Crystal & Space group & Case & Method & Mean atomic volume [Å³/atom] & experimental value \\
\hline
rock-salt HfC & Fm-3m & at 16 GPa & GGA-PBE & 12 & - \\
LiPdPtAs (lithium palladium platinum arsenide) & P4/nmm, no. 129 & - & r²SCAN & 14 & - \\
LuAuGe & P63mc & at 8 GPa & GGA-PBEsol & 18 & LuAuGe (P63mc) at ambient pressure: volume 19.68 Å³/atom (diffraction) \\
Ca-Mg-Bi compound CaMg2Bi2 & P-3m1, no. 164 & - & PET-OMAD-S (machine-learned potential) & 29 & volume 29.57 Å³/atom (173 K, diffraction) \\